TiK2I2Cl4 (space group No. 139) | r2SCAN+rVV10 | volume: 30.4 Å³/atom
Hg3HfS2Cl6 (space group P21/c) | r2SCAN+rVV10 | volume: 25.8 Å³/atom
Zr2S (space group No. 63) | HSEsol | volume: 19.7 Å³/atom
Ga2PtRh3 (space group No. 10), (001) in-plane biaxial strain of +3% | PBEsol | volume: 14.3 Å³/atom
MgCd5Se4Te2 (space group No. 156), ε_[11-20] = +0.8%, uniaxial | HSE06 | volume: 30.7 Å³/atom
Mn0.5Fe0.5SiO3 (space group P21/c), random alloy | r2SCAN+U | volume: 11.3 Å³/atom
Ge6Se5Te (space group No. 12), (010) in-plane biaxial strain of -1% | r2SCAN | volume: 23.1 Å³/atom
NaCl-type boron monoarsenide | PBEsol | volume: 12.0 Å³/atom [expt.: BAs (F-43m): volume 13.63 Å³/atom (diffraction)]
Cu2LaMg (space group No. 225), (111) in-plane biaxial strain of +1.2% | r2SCAN | volume: 20.4 Å³/atom
ZnTaSbO6 (space group No. 136), random substitutional alloy | r2SCAN | volume: 11.4 Å³/atom
SrEr2O4 (space group Pnma) | r2SCAN | volume: 14.2 Å³/atom
Ru5H (space group No. 12) | r2SCAN | volume: 11.9 Å³/atom
AgTeI (space group No. 12) | PET-MAD-S 1.6 (machine-learned potential) | volume: 33.2 Å³/atom
SmSBr (space group No. 59) | r2SCAN+rVV10 | volume: 30.3 Å³/atom
MoMg3O6 (space group No. 146), ISPIN = 1 | r2SCAN+U | volume: 10.5 Å³/atom
Pt3RhSr2Sb4 (space group No. 115) | r2SCAN | volume: 23.1 Å³/atom